## Ba₂TeSe₅ (Cm)
r2SCAN+rVV10 results
remark: without LO-TO splitting
maximum zone-center phonon frequency (no LO-TO splitting): 225 1/cm

## InAl3P4 (P-43m), holes
r2SCAN with spin–orbit coupling results
maximum S²σ/τ at 300 K: 21 ×10¹⁰ W/(m K² s)
maximum S²σ/τ at 600 K: 60 ×10¹⁰ W/(m K² s)
maximum S²σ/τ at 900 K: 100 ×10¹⁰ W/(m K² s)

## ScNbGe, thin (001)-oriented layer, film thickness ~7 Å, plane indexed on the ordered lattice, Sb replacing the outermost Sc atoms
hybrid DFT (HSE06) results
theoretical bandgap: 0.00 eV

## InGeTe₃ (R3̄)
r2SCAN+rVV10 results
rms vibrational amplitude of indium along a single axis at T = 0 K: 0.046 Å
rms vibrational amplitude of germanium along a single axis at T = 0 K: 0.044 Å
rms vibrational amplitude of tellurium along a single axis at T = 0 K: 0.042 Å

## ZnSe(100)/KMgF₃(100) heterointerface
r2SCAN+rVV10 with HSE06 band edges results
ΔEv (ZnSe relative to KMgF₃): 3.95 eV
ΔEc (ZnSe relative to KMgF₃): -3.51 eV

## Mo₂Ru₅ (R3̄m)
hybrid DFT (HSE06) results
ΔEf: 0.20 eV/atom

## Ag2F3 (R-3c), (01-18) surface
DFT (r2SCAN) results
remark: perhaps lowered by a distortion
surface energy per unit area: 0.24 J m-2

## TaNb₃SbN₃ (Cm)
PET-OMAD-S (machine-learned potential) results
K0: 139 GPa

## Sr₂CaZn (P4/mmm)
DFT (r2SCAN) results
Zn 3d electron count per atom (filled states): 10
Zn 3d-band center vs. EF (occupied states): -7.11 eV

## Mg2Rh3O8 (C2/m)
hybrid DFT (HSE06) results
theoretical bandgap: 0.68 eV

## MnPO₃F·2H₂O (P1̄)
r2SCAN+U+rVV10 results
remark: without LO-TO splitting
maximum zone-center phonon frequency (no LO-TO splitting): 3651 1/cm

## CaYRu₄ (F4̄3m)
DFT (r2SCAN) results
Y 4d electron count per atom (filled states): 2.1
Y 4d-band center vs. EF (occupied states): -2.08 eV
Ru 4d electron count per atom (filled states): 7.3
Ru 4d-band center vs. EF (occupied states): -2.40 eV

## La₂Mn₂O₃Se₂ (I4/mmm)
DFT (r2SCAN) results
energy offset ΔE to the next same-spin valence band: 0.58 eV

## MgBe2Te3 (Cc), temperature: 300, mass of: Be, mass: 65.0
Boltzmann equation in r2SCAN+rVV10, with Be's mass set to 65 results
off-diagonal share of the phonon thermal conductivity at 300 K from r2SCAN Boltzmann transport with one atomic species assigned a different mass: 1.00 %
Γ_4ph/Γ_total of heat-carrying phonons at 300 K (r2SCAN, BTE, mass of one element changed): 9.0 %
phonon MFP at 50% κL accumulation at 300 K from the r2SCAN BTE with the atomic mass of one element modified: 120.1 nm
r2SCAN phonon thermal conductivity in the a direction at 300 K from Boltzmann transport theory with one element's mass artificially altered: 10.50 W/(m·K)
κL along b at 300 K (r2SCAN, phonon BTE, modified mass for one element): 9.96 W/(m·K)
phonon thermal conductivity in the c direction at 300 K from the BTE with r2SCAN force constants and one element assigned a different mass: 10.48 W/(m·K)

## MgScGa6 (P4/mmm)
SOGGA11 results
mean atomic volume: 18.7 Å^3/atom

## Sc2Pt3Cu2 (C2/m)
DFT (r2SCAN) results
reflectance at a wavelength of 450 nm: 44 %
reflectance at a wavelength of 550 nm: 53 %
reflectance at a wavelength of 633 nm: 60 %
reflectance at a wavelength of 650 nm: 60 %

## AgZnScF₆ (P3̄1c), for T = 300 K
DFT (r2SCAN) results
frequency at which the normalised accumulated lattice thermal conductivity reaches 50%: 43 1/cm
frequency at which the normalised accumulated lattice thermal conductivity reaches 90%: 258 1/cm

## Dy₂ZrS₅(100) surface (Pnma), top layer half a layer of Zr₂S₂, then 2 S
DFT (r2SCAN) results
remark: 4f levels left out
unoccupied surface-state depth (Ec − Ess): 0.14 eV
direction-averaged surface stress (tensile positive): 1.3 N/m

## PbGe₅Si₂ (P3m1)
SCAN results
mean density of states in a window of roughly ±0.2 eV centred on EF: 0.120 states/eV per atom

## Ca3Cu2O5 (Immm)
r2SCAN shifted to the HSE06 gap results
energy at which direct absorption first reaches 1 per micrometre: 3.49 eV
theoretical absorption threshold measured from the band-gap energy: 0.44 eV
energy at which direct absorption first reaches 10 per micrometre: 3.49 eV
589 nm absorption coefficient due to k-conserving transitions: 0.00 per μm
ideal solar cell efficiency η (thickness L = 0.5 μm, direct absorption): 1.1 %

## RuSe₂ (Pa3̄)
r2SCAN with spin–orbit coupling results
remark: The undoped crystal's own electrons and holes change the coefficient by 10 μV/K or more up to 10¹⁹ per cm³ at 600 K and up to 10²⁰ at 900 K, and the second set's often at heavier doping and lower temperature too. Those values, of which some even have their sign reversed, hang on the gap, and on giving electrons and holes the same relaxation time. r2SCAN usually makes a gap too narrow. HSE06 gives these bands a gap of 1.24 eV
relaxation-time-normalized electrical conductivity of the undoped crystal at 300 K: 0.00032 ×10¹⁸ per Ω m s
relaxation-time-normalized electrical conductivity of the undoped crystal at 600 K: 0.12 ×10¹⁸ per Ω m s
relaxation-time-normalized electrical conductivity of the undoped crystal at 900 K: 0.99 ×10¹⁸ per Ω m s

## P₄N₄Br₈ (P4₂/n)
hybrid DFT (HSE06) results
theoretical Eg (direct): 4.45 eV
theoretical band-gap energy (incl. SOC): 4.39 eV

## RuAl(110) deposited on trigonal Si₃N₄(101̄0)
r2SCAN+rVV10 with HSE06 band edges results
remark: this method failed a lab check: a barrier's change between two metals on one substrate
Schottky barrier to the conduction band: 4.01 eV
Schottky barrier to the valence band: 2.14 eV

## Cs₂WBr₆ (Fm3̄m)
r2SCAN+U+rVV10 results
electric field gradient (EFG) Vzz at cesium nuclei: 1.02 ×10²¹ V/m²
asymmetry parameter of the electric field gradient at Cs: 0.00
absolute value of eQV_zz/h at the cesium nucleus: 0.085 MHz
highest zero-field quadrupole resonance frequency of the Cs nuclei: 0.018 MHz
electric field gradient (EFG) Vzz at tungsten nuclei: 29.8 ×10²¹ V/m²
asymmetry parameter of the electric field gradient at W: 0.00

## NiAuIn(101) surface (Imma), non-spin-polarized
DFT (r2SCAN) results
surface energy per unit area: 1.15 J m-2

## Ca₂LaZn₂In₂ (R3̄m)
DFT (r2SCAN) results
electric field gradient (EFG) Vzz at indium nuclei: 3.64 ×10²¹ V/m²
asymmetry parameter of the electric field gradient at In: 0.00
absolute value of eQV_zz/h at the indium nucleus: 67.9 MHz
highest zero-field quadrupole resonance frequency of the In nuclei: 11.3 MHz

## La₇Fe₂Bi₃ (Cmmm)
r2SCAN+rVV10 results
Bi 6s electron count per atom (filled states): 1.6
Bi 6s-band center vs. EF (occupied states): -10.81 eV
Bi 6p electron count per atom (filled states): 3.7
Bi 6p-band center vs. EF (occupied states): -2.39 eV

## In₂SnMoO₈ (Cmmm)
DFT (r2SCAN) results
E_hull: 84 meV atom⁻¹
cohesion energy: 4.90 eV/atom
density: 6.43 g/cc
SOC-corrected formation energy: -1.859 eV/atom

## KSn₂VBr₈ (P1̄)
r2SCAN+U+rVV10 results
net spin moment: 0.00 μ_B/atom

## C₁₆H₆O₈Zn₂ (C2/c)
hybrid DFT (HSE06) results
theoretical bandgap: 3.97 eV

## C₁₄H₁₂FeN₂O₆ (C2/c)
r2SCAN+rVV10 results
E_hull: 247 meV atom⁻¹
cohesion energy: 5.14 eV/atom
density: 1.81 g/cc

## HfSiO₄ (I4₁/amd)
DFT (r2SCAN) results
frequency of the lowest Γ-point optical mode (negative values denote imaginary frequencies): 147.1 1/cm
direction-averaged lattice contribution to the thermal conductivity at 300 K: 20.17 W/(m·K)
lattice thermal conductivity perpendicular to the c axis at 300 K: 19.54 W/(m·K)
c-axis lattice thermal conductivity at 300 K: 21.43 W/(m·K)
average lattice thermal conductivity of the isotopically pure crystal at 300 K: 20.31 W/(m·K)
experimental value: thermal conductivity 11 W/(m K) (polycrystal, 295 K), thermal conductivity 13.3 W/(m K) (polycrystal, 97.6% dense, 303 K, laser flash and hot disk)